First-principles data

| Formula | Space group | System | Theory | Remark | Cell volume per atom [Å³/atom] | expt. |
|---|---|---|---|---|---|---|
| Sr3Hg2 | P4/mbm | - | r2SCAN | - | 36.4 | - |
| Ba₂CuZnFe₂F₁₄ | C2/c | - | r2SCAN+U | - | 13.2 | - |
| SnN₂ | Pa-3 | - | PBEsol | - | 11.0 | - |
| FeCo₂B₄ | Immm | - | HISS | doubtful | 7.7 | - |
| Hf₂BTe | R-3m | - | HSE06 | - | 18.8 | - |
| Ge₅H₁₀N₂Te₂ | C2/c | at 6 GPa | r2SCAN+rVV10+SOC | - | 12.5 | - |
| AuPb₄ | Ccce | - | r2SCAN | - | 29.1 | - |
| NbPdSi | Pnma | -2.4% biaxial strain in the (010) plane | PBEsol | - | 14.5 | - |
| LiTlSiF₆ | P312 | - | r2SCAN | - | 14.6 | - |
| tetragonal TlSe | - | - | HSEsol | - | 27.7 | volume 28.02 Å³/atom (diffraction) |
| Hf₃Pt₂PdAl₃ | P-62m | - | PBEsol | - | 17.1 | - |
| Fe6GaGe | P4/mmm | -1.5% biaxial strain in the (001) plane | SevenNet-0 (machine-learned potential) | - | 12.0 | - |
| Si₇C₆Ge | R3m | at 1 GPa | rev-vdW-DF2 | doubtful: the cell's symmetry or starting geometry may have kept it from a lower structure | 11.8 | - |
| CoFeCm₂O₆ | P2₁/c | - | r2SCAN+U | - | 11.3 | - |
| Ti6NiAl | Pm-3 | - | r2SCAN+rVV10 | - | 15.6 | - |
| Sc₂SbSe | Pmmn | - | r2SCAN | - | 23.4 | - |